DFT results

## PbGe8Si3 [No. 156]
DFT-r2SCAN results
minimum optical phonon frequency ω_min at the Γ point (imaginary modes negative): 34.07 cm^-1

## LiCuGa2Se2S2 [No. 5], ε_biax = +1.2% in the (010) plane
PET-OMat-S+D3(BJ) (machine-learned potential) results
minimum optical phonon frequency ω_min at the Γ point (imaginary modes negative): 69.01 cm^-1

## half-Heusler LuNiSb [No. 216], P = 4 GPa
DFT-PBEsol results
minimum optical phonon frequency ω_min at the Γ point (imaginary modes negative): 171.2 cm^-1
directionally averaged lattice thermal conductivity κL at room temperature: 15.31 W/(m K)
average κL at room temperature (isotopically pure): 15.54 W/(m K)
measured: LuNiSb (F-43m) at ambient pressure: thermal conductivity 5.9 W/(m K) (polycrystal, 300 K, less the electrons' part, laser flash)

## Mg6SeTe5 [No. 146], ε_biax = +2% in the (10-10) plane
DFT-HSE06 results
minimum optical phonon frequency ω_min at the Γ point (imaginary modes negative): 44.23 cm^-1

## Y3ScAl4 [No. 123]
DFT-PBEsol results
minimum optical phonon frequency ω_min at the Γ point (imaginary modes negative): 90.02 cm^-1

## Ti2TaMo3 [No. 10]
SevenNet-0 (machine-learned potential) results
minimum optical phonon frequency ω_min at the Γ point (imaginary modes negative): 65.95 cm^-1

## Ir2PtNi [No. 119], +1.5% equibiaxial strain in (001), other strain components zero
PET-OMat-S (machine-learned potential) results
minimum optical phonon frequency ω_min at the Γ point (imaginary modes negative): 123.9 cm^-1

## RbBiIn2Cl6 [No. 146]
DFT-PBEsol results
minimum optical phonon frequency ω_min at the Γ point (imaginary modes negative): 38.47 cm^-1
one-third of the trace of the high-frequency dielectric tensor: 3.632
static refractive index n(0) averaged over directions: 1.906

## NbMo3 [No. 71]
DFT-r2SCAN results
minimum optical phonon frequency ω_min at the Γ point (imaginary modes negative): 176.2 cm^-1
total EPC strength λ: 0.276
conduction-electron mean free path at room temperature: 18.10 nm

## MgZrIrIn [No. 216]
PET-OMat-S (machine-learned potential) results
minimum optical phonon frequency ω_min at the Γ point (imaginary modes negative): 125.5 cm^-1

## NaAlS2 [R-3m]
DFT-PBEsol results
minimum optical phonon frequency ω_min at the Γ point (imaginary modes negative): -103.5 cm^-1

## ferrous telluride [No. 194]
DFT-PBEsol results
minimum optical phonon frequency ω_min at the Γ point (imaginary modes negative): 140.5 cm^-1